Simulation summary

formula, space group, case, method, remark, result, lab value
full-Heusler Co2ScSn, -, -, HISS, doubtful; without LO-TO splitting, maximum zone-center phonon frequency (no LO-TO splitting) 266 cm^-1, -
K2Fe(SeO4)2·2H2O, P-1, -, r²SCAN+U, -, ρ 3.15 g cm⁻³, -
PdAuZn2, P4/mmm, -, r2SCAN, -, closest Au–Zn contact distance 2.69 Å; closest Pd–Zn contact distance 2.69 Å, -
MoO3, Cc, -, TASK, -, theoretical band gap 2.8 eV, "MoO3 (orthorhombic alpha-MoO3, Pnma): band gap 3.2 eV"
Bi3Te8Tl3U, R-3m, -, r²SCAN+rVV10, -, E_hull 37 meV atom⁻¹; cohesive energy of the solid 3.16 eV per atom; ρ 7.57 g cm⁻³, -
cinnabar-type CdTe, -, +2.4% biaxial strain in the (10-10) plane, LDA, -, ΔE vs. the undeformed cell 7.860 meV atom⁻¹; avg. in-plane stress (+ = tension) 1.712 GPa, -
F9K3Li2Rh, P-3m1, -, r2SCAN, -, EFG tensor eigenvalue Vzz for Li 0.19 ×10²¹ V/m²; EFG asymmetry parameter η at the Li site 0.02; magnitude of CQ(Li) 0.184 MHz; highest ν_NQR(Li) 0.092 MHz; EFG tensor eigenvalue Vzz for Rh 23.8 ×10²¹ V/m²; EFG asymmetry parameter η at the Rh site 0.19, -
BiISe, Pnma, at 300 K, r²SCAN+rVV10, -, "κL,a 0.38 W m⁻¹ K⁻¹; κL along b 2.1 W m⁻¹ K⁻¹; c-axis lattice thermal conductivity 0.48 W m⁻¹ K⁻¹", -
NdOs4Sb12, Im-3, -, r2SCAN, has imaginary modes; without LO-TO splitting, maximum zone-center phonon frequency (no LO-TO splitting) 206 cm^-1, -
V6NiSi, Pm-3, -, r2SCAN, -, bulk modulus K 207 GPa, -
GaSb, -, "Ni migration by the interstitial mechanism, zinc-blende, charge 0", RPA+ on HSE06's orbitals, -, Em (3D) 0.42 eV, -
K2NbS4V, P-6m2, -, WC, doubtful: it includes the strain energy of another functional's geometry, E_form -1.2 eV per atom, -
C8H20Cu2I2N4S4, P-1, -0.75% biaxial strain in the (010) plane, HSE06+D3, -, maximum distance from N to its first-shell neighbors 1.017 Å, -
Bi2O6Te, P21/c, "C replacing O (C_O), site 4e at 0.31 0.15 0.01, in equilibrium with the phases into which the crystal would decompose", r²SCAN with HSE06 band edges, -, formation energy E_f of the defect with charge +1 for a Fermi level at the top of the valence band 6.58 eV; formation energy E_f of the defect with charge 0 for a Fermi level at the top of the valence band 10.44 eV; formation energy E_f of the defect with charge -1 for a Fermi level at the top of the valence band 13.31 eV; formation energy E_f of the defect with charge -2 for a Fermi level at the top of the valence band 15.83 eV, -
Ag2Br8KNp, P-1, -, r²SCAN+rVV10, -, magnitude of the Np spin magnetic moment with spin-orbit coupling 2.81 μ_B, -
Ca2CuY, P4mm, -, r2SCAN, -, ε′(633 nm) -10; dielectric loss factor ε″ at 633 nm wavelength 11, -
IrNi2Sb6, P-31m, -, r2SCAN, -, elastic constant C11 207 GPa; elastic constant C12 67.2 GPa; elastic constant C13 72.2 GPa; elastic constant C33 144 GPa; elastic constant C44 89.4 GPa; elastic constant C15 8.6 GPa, -
Ca4Ge3Ni4, Cmcm, -, r2SCAN, -, closest Ni–Ge contact distance 2.38 Å; closest Ca–Ni contact distance 2.89 Å; closest Ca–Ge contact distance 2.91 Å, -
C14H10N2O4S, P-1, -, r²SCAN+rVV10, -, EFG tensor eigenvalue Vzz for S 7.36 ×10²¹ V/m²; EFG asymmetry parameter η at the S site 0.17; magnitude of CQ(S) 12.3 MHz; highest ν_NQR(S) 6.21 MHz, -
CaCr2O4, Pmmn, at 600 K, r²SCAN+U, -, frequency ω at which the normalized cumulative κL of 100 nm grains reaches 50% 118 cm^-1; frequency ω at which the normalized cumulative κL of 100 nm grains reaches 90% 288 cm^-1, -
MoO6TiV, P42nm, -, r²SCAN+U, has imaginary modes; without LO-TO splitting, maximum zone-center phonon frequency (no LO-TO splitting) 790 cm^-1, -
RbKPdBr4, Pmmm, at 3 GPa, PET-MAD-S 1.6 (machine-learned potential), -, lowest optical-branch frequency at the BZ center (negative for an imaginary mode) 70.52 cm^-1, -
CaMg2Sr4, R-3m, -, r2SCAN, -, D(EF) 1.13 per eV per atom, -
GdI5RuY3, P1, -, HSE06, -, theoretical band gap 0.0 eV, -
orthorhombic Co2Si(100) contact on tetragonal Zn3P2(001), -, -, r²SCAN+rVV10 with HSE06 band edges, this method failed a lab check: a barrier's change between two metals on one substrate, n-type Schottky barrier height 0.53 eV; p-type Schottky barrier height 0.64 eV, -
SrCaNi8Sn4, I422, -, r2SCAN, -, EFG tensor eigenvalue Vzz for Sn 11.0 ×10²¹ V/m²; EFG asymmetry parameter η at the Sn site 0.62, -
CuNi2Y6, Immm, -, r²SCAN+rVV10, -, bulk modulus K 61 GPa, -
Fe3O12ReSr4, Im-3m, -, r²SCAN+U, -, total magnetic moment per atom 0.0 μ_B/atom, -
cinnabar (HgS), P3221, Li replacing Hg (Li_Hg), r²SCAN+rVV10 with HSE06 band edges, further charges may be stable, number of singly occupied orbitals in the +1 charge state 0.00; number of singly occupied orbitals in the 0 charge state 1; number of singly occupied orbitals in the -1 charge state 0.00, -
MnPt6Ti, P63/mmc, -, r2SCAN, -, density of states at the Fermi level with spin-orbit coupling 0.81 per eV per atom; cohesive energy including spin-orbit coupling 5.53 eV per atom, -
Eu4N2HBr, R-3m, -, r2SCAN, -, H 1s PDOS per atom integrated over occupied states 1.2; centre of gravity of the occupied H 1s states with respect to the Fermi energy -4.61 eV; Br 4p PDOS per atom integrated over occupied states 5.2; centre of gravity of the occupied Br 4p states with respect to the Fermi energy -5.63 eV, -
Co2CrGe, P4/mmm, -, r2SCAN, -, mean imaginary part of the interband dielectric function from 800 to 2500 nm 25, -